DFT results

With r2SCAN+rVV10, we obtain for Ba2PdUO6 [C2/m] an incompressibility of 97 GPa. Calculations on BaAg2S2 [P-3m1] with r2SCAN+rVV10 yield a Fröhlich polaron coupling constant α_e of conduction-band electrons of 0.82, a large electron polaron binding energy of 23.7 meV, a hole Fröhlich coupling constant α of 1.48, a large-polaron binding energy E_p (holes) of 43.5 meV, a mean longitudinal optical phonon energy ħω_LO of 29 meV and a zero-frequency permittivity ε(0) used in polaron modelling of 13.8. With r²SCAN, we obtain for DyS2 (dysprosium disulfide) [P4/nmm] a rigidity modulus of 49 GPa and a Young's modulus of 125 GPa. Calculations on Ra2AsCl [R-3m] with r2SCAN+rVV10 yield a ΔH_f of -1.90 eV per atom. With r2SCAN+U, we obtain for Mg2Ni3O8 [R-3m] (without spin polarization) a computed smallest direct gap of 1.60 eV. With PBEsol, we obtain for zincblende indium(III) phosphide [F-43m] (-1% isotropic strain within the (001) plane) a Voigt–Reuss–Hill shear modulus of 31.97 GPa, a Young's modulus (Voigt–Reuss–Hill average) of 83.13 GPa, an E_strained − E_unstrained of 1.435 meV per atom, an average in-plane normal stress (+ tensile, − compressive) of -0.914 GPa and a Poisson's ratio (Hill) of 0.300. In the lab, InP (zincblende, F-43m) shows a Poisson's ratio of 0.369 (300 K, stress and strain within {111} plane; derived from measured elastic constants, ultrasonic wave velocity). In the lab, unstrained InP (F-43m) shows a Young's modulus of 89 GPa. In the lab, unstrained InP (zincblende, F-43m) shows a shear modulus of 36.5 GPa (isotropic polycrystal average). With PBE, we obtain for AgGaSeS [P21/c] a V/N of 22.2 Å³ per atom. With LDA, we obtain for NbMo2 [P-3m1] a N(E) within ~0.2 eV of E_F of 0.533 states/eV per atom, an average band velocity magnitude at E_F of 7.717 10⁵ m/s, a directionally averaged bare plasma frequency of 8.375 eV, a Drude plasma frequency for light polarized in the basal plane of 8.332 eV, a c-axis unscreened plasma energy of 8.460 eV and a direction-averaged ρλ of 6.562 10⁻¹⁶ Ω m². With r²SCAN, we obtain for K2Pb2Ge2O7 [R-3m] a net spin moment of 0.00 μB per atom. With r²SCAN, we obtain for La2ThGe2 [P4/mbm] a mass density of 7.59 g/cm^3, a formation energy with respect to competing phases of 57 meV per atom, an energy of cohesion of 5.13 eV per atom and a density of states at the Fermi level of 0.37 per eV per atom. With r²SCAN, we obtain for CaCoGe [P4/nmm] a computed band gap E_g of 0.00 eV. Calculations on Ag2CuAl [I-4m2] with PET-MAD-S 1.6 (machine-learned potential) yield a lowest optical-branch frequency at the BZ center (negative for an imaginary mode) of 105.8 cm-1. Calculations on TiTaMo2 [P4mm] with r²SCAN yield a phonon contribution to the basal-plane electrical resistivity at room temperature of 15.95 μΩ cm, a ρ_c (phonon-limited, 300 K) of 26.82 μΩ cm, a λ_ep of 0.659 and a conduction-electron mean free path at room temperature of 4.254 nm. With PBE, we obtain for La2Be2I [P63/mmc] a mass density of 5.47 g/cm^3, a formation energy with respect to competing phases of 70 meV per atom, an energy of cohesion of 3.87 eV per atom and a density of states at the Fermi level of 1.24 per eV per atom. With PBEsol+DMFT at 600 K with a fixed double counting, we obtain for TiCo2Zn [Fm-3m] (double counting: fixed, kelvin: 600) a proportion of states on the magnetic ions at the poorer edge of the DMFT band gap, defined as 0 if the gap is absent or set by a broad band of 0.0 %. With phonons alone in PBEsol, at 300 K, we obtain for CrB-type strontium monosilicide an electron mean free path at room temperature of 9.3 nm. Calculations on TlBaLaCuO5 [P21] with r²SCAN yield a mass density of 7.70 g/cm^3 and an energy of cohesion of 5.00 eV per atom. With r²SCAN, we obtain for Na5CuPoO2 [P4/mmm] a V/N of 21.0 Å³ per atom. Calculations on Cu2MgGeSe4 [Pmn21] with HSE06 yield a computed smallest direct gap of 1.37 eV. Calculations on A-site-ordered perovskite CaCu3Mn4O12 with PBE yield a net spin moment of 0.45 μB per atom. Calculations on KBe2(BO3)F2 (potassium beryllium fluoroborate) [R32] with r2SCAN+rVV10 yield an α_V/3 at room temperature (r2SCAN, full QHA) of 29.4 ×10⁻⁶ K⁻¹ and a r²SCAN fraction of the positive part of CTE(300 K) compensated by modes with γ_i < 0 of 1 %. Calculations on KFe2O3 [P21/m] with r2SCAN+U (remark: the magnetic order is undecided) yield a net spin moment of 0.17 μB per atom. Calculations on Li3AlN2 (lithium aluminum nitride) [Pn-3m] with HSE06 yield a computed band gap E_g of 3.52 eV. In the lab, Li3AlN2 (Ia-3) shows a band gap of 4.4 eV (direct). With r2SCAN fit to orders, we obtain for MnAsO4 [C2/c] (transition: Curie) a θ_CW (fit to energies of magnetic configurations) of 33 K, a magnon bandwidth W from a fit to the energies of magnetic configurations of 8 meV and a spin-wave stiffness constant from a fit to the energies of magnetic configurations of 13 meV Å². With r²SCAN, we obtain for LiEuCdIn [F-43m] a max. atomic moment of 6.88 μB, a saturation magnetic polarisation J_s of 0.00 T, an absolute spin polarisation at the Fermi level of 0.0 % and an energy gain of the FM state over the most stable alternative spin configuration of -8 meV per magnetic atom. Calculations on Mn4As2Te [R3m] with r2SCAN+rVV10 yield a mass density of 5.57 g/cm^3 and an energy of cohesion of 3.62 eV per atom. Calculations on Na2HgO2 [I4/mmm] with PBEsol yield a lattice constant a of 3.399 Å, a lattice parameter c of 13.35 Å, a mass density of 5.996 g/cm^3 and an average nearest-neighbor distance of 2.127 Å. In experiments on it, a = 3.413, c = 13.3 Å (diffraction). Calculations on CuMg2O2F [R-3m] with r²SCAN yield a net spin moment of 0.00 μB per atom. Calculations on Pd2Sb [P63/mmc] with r²SCAN yield a net spin moment of 0.00 μB per atom. Calculations on GaBPSb [P3m1] ((0001) biaxial strain, ε_∥ = +3%, ε_⊥ = 0) with GLLB-SC yield a computed smallest direct gap of 0.777 eV. With r²SCAN, we obtain for rock-salt YS [Fm-3m] (+2% uniaxial strain along [110], other dimensions held) a lowest optical-branch frequency at the BZ center (negative for an imaginary mode) of 273.5 cm-1, a λ_ep of 0.846 and a conduction-electron mean free path at room temperature of 3.420 nm. With r2SCAN+U, we obtain for Mn2OF3 [Imma] a V/N of 11.9 Å³ per atom.